Calculations on GaAl2Sb3 (space group Cc) with strained cells' levels (r²SCAN, without spin-orbit coupling) yield a hole deformation potential of 2.8 eV.

Calculations on TaMoPt4 (space group Pmmm) with MACE-MPA-0 (machine-learned potential) yield a heat of formation of -0.55 eV/atom.

Calculations on Magnéli phase tungsten violet oxide with r²SCAN+U yield an avg. Bader charge (W) of 3.08 e and an avg. Bader charge (O) of -1.13 e.

With r²SCAN, we obtain for Ti2CoNiRh2Al2 (space group P-4m2) a maximum sphere-projected spin moment of 1.44 μ_B.

With r²SCAN, we obtain for Y2Ir3Si (space group R-3m) a product of resistivity and electron mean free path along the least favourable axis of 16.8 ×10⁻¹⁶ Ω m².

Calculations on SrPuO2Br (space group P2_1/m) with r²SCAN+U yield a calculated Eg^dir of 1.54 eV and a calculated Eg (with SOC) of 1.11 eV.

Calculations on La2TiPdAs2O2 (space group P-4m2) with r²SCAN shifted to the HSE06 gap yield a refractive index in the long-wavelength limit of 3.32, a clamped-ion dielectric permittivity ε(∞) of 11.0, a n(589 nm) of 3.00, a zero-frequency electronic birefringence Δn(0) of 0.673, a birefringence value (Δn) at λ = 589 nm of 0.185 and a photon energy at which the direct absorption coefficient reaches 1 μm⁻¹ of 0.98 eV.

With HSE, we obtain for Na4NpO5 (space group I4/m) a clamped-ion dielectric permittivity ε(∞) of 3.18, a n of 1.78, a linear birefringence of 0.058, an optical reflectivity at photon energies below Eg of 0.079 and an electronic dipole polarizability of 12.9 Å³ per formula unit.

With r²SCAN, we obtain for Mg2Rh5B2As (space group P4/mbm) a DOS(EF) of 0.39 per eV per atom.

Calculations on CrFe11Si4 (space group R-3m) with r²SCAN yield a nearest-neighbour Cr–Fe distance of 2.38 Å, a nearest-neighbour Fe–Si distance of 2.38 Å and a shortest Fe–Fe bond length of 2.42 Å.

Calculations on La2AgIn8 (space group P4/mmm) with r²SCAN yield a heat of formation of -0.45 eV/atom.

With r²SCAN+U, we obtain for Fe(VO)2(PO4)2 (space group P2_1/c) a b-axis hole effective mass of 29 m0.

Calculations on Ir (space group C2/m) with a learned potential, on slabs that it relaxed and DFT didn't yield an area-weighted surface energy of the Wulff shape (MLIP-relaxed slabs, no DFT relaxation) of 2.32 J/m2, a percentage area of the dominant form in the equilibrium habit, from slabs optimised with a machine-learned interatomic potential and not DFT of 25 %, an equilibrium crystal shape (ECS) flatness (slabs relaxed by ML potential, not DFT) of 1.5, a Wulff shape elongation (MLIP-relaxed slabs, no DFT relaxation) of 1.06 and an ECS sphericity from MLFF-relaxed slabs without DFT relaxation of 0.91.

Calculations on RaCaOsO6 (space group P312) with r²SCAN yield an avg. Bader vol. (Ra) of 30.8 Å3, an avg. Bader vol. (Ca) of 11.9 Å3, an avg. Bader vol. (Os) of 8.9 Å3 and an avg. Bader vol. (O) of 16.8 Å3.

Calculations on VRuCoNi (space group Pmmm) with GGA-PBEsol yield a magnetization M of 0.15 μ_B/atom.

Calculations on C13H13N5S (space group P-1) with r²SCAN+rVV10 yield an electron effective mass at 13° from [1−10] of 12 m0 and an electron effective mass at 19° from [111] of 38 m0.

With r²SCAN+rVV10, we obtain for OsOF5 (osmium oxypentafluoride) (space group Pna2_1) a hole effective mass along the c axis of 21 m0.

With HSE, we obtain for BAs (110) covered by BeS (110) a VBO (BeS relative to BAs) of -2.51 eV.

With r²SCAN, we obtain for Sr2ZnGa3 (space group Cm) an electric field gradient Vzz at Zn of 2.66 ×10²¹ V/m², an EFG asymmetry (Zn) of 0.35, an absolute value of the nuclear quadrupole coupling constant of zinc of 7.86 MHz and a highest Zn NQR frequency of 2.30 MHz.

With r²SCAN+rVV10, we obtain for the interface between Nb (110) and polar orthorhombic hafnia-type HfO2 (110) a separation between the metal and substrate slabs of 1.51 Å.

Calculations on Fe5Ir3 (space group P4/mmm) (partner: Al(001)) with r²SCAN+rVV10 yield a work of adhesion to Al(001) (r2SCAN+rVV10) of 4.61 J/m2.

Calculations on Mg2NiIn2 (space group I4_1/amd) with r²SCAN yield a Ni 3d partial density of states at the Fermi level per eV per Ni atom of 0.50, an In 5s partial density of states at the Fermi level per eV per In atom of 0.099 and an In 5p partial density of states at the Fermi level per eV per In atom of 0.56.

Calculations on Ir2B3 (space group P6_3/mmc) with GGA-PBEsol yield an average volume per atom of 10.0 A^3/atom.

Measurements on CF4 (C2/c) find a = 8.435, b = 4.32, c = 8.48 Å (diffraction, on the paper's own axes). With HSE06+D3, we obtain for tetrafluoromethane phase II (at p = 0.5 GPa) a unit-cell parameter a of 8.366 Å, a unit-cell edge length b of 4.197 Å, a c lattice constant of 8.154 Å, a ρ of 2.336 g/cm3, an average distance from each atom to its closest neighbor of 1.325 Å and a minimum first-shell distance around C of 1.325 Å.

Experimentally, GeS2 (I-42d) has a volume of 22.88 Å³/atom (diffraction). Calculations on GeS2 (space group Pmc21) with r²SCAN+rVV10 yield an average volume per atom of 23.0 A^3/atom.

Calculations on Sr3LaPd4 (space group P4/mmm) with r²SCAN yield an avg. Bader vol. (Sr) of 19.5 Å3, an avg. Bader vol. (La) of 21.5 Å3 and an avg. Bader vol. (Pd) of 30.9 Å3.

Calculations on Co substituting for Ir in CaIrP (space group P213) (1 in 8) with AM05 yield a near-Fermi-level density of states (DOS, window half-width ≈ 0.4 eV) of 0.278 states/eV per atom.

With r²SCAN+U, we obtain for Cr2TeO6 (space group P42/mnm) (at 300 K) a median MFP of heat-carrying phonons of 130 nm, a median phonon group velocity (heat-carrying modes) of 4.2 km/s and a median τph (heat carriers) of 26 ps.

With r²SCAN, we obtain for ZrNb2Pd9 (space group I4/mmm) an average volume per atom of 15.5 A^3/atom.

With r²SCAN, we obtain for tin occupying Ge or Si lattice sites at the interface of germanium on (110)-oriented silicon (1.59 × 10¹⁴ atoms per square centimeter) a solute segregation energy ΔE_seg referenced to a bulk-like site in Si of 0.00 eV, a solute segregation energy ΔE_seg referenced to a bulk-like site in Ge of -0.02 eV, a solute energy difference (germanium interior minus silicon interior) of 0.02 eV and a change in band offsets (germanium relative to silicon) of -0.01 eV.

With r²SCAN+U, we obtain for Tl2InVF6 (space group P-1) an electron effective mass of 13.00 m0.

With r²SCAN shifted to the HSE06 gap, we obtain for BaCuIrO6 (space group C2) a refractive index in the long-wavelength limit of 2.63, a clamped-ion dielectric permittivity ε(∞) of 6.93, a n(589 nm) of 2.89, a zero-frequency electronic birefringence Δn(0) of 0.453, a birefringence value (Δn) at λ = 589 nm of 0.594 and a photon energy at which the direct absorption coefficient reaches 1 μm⁻¹ of 1.78 eV.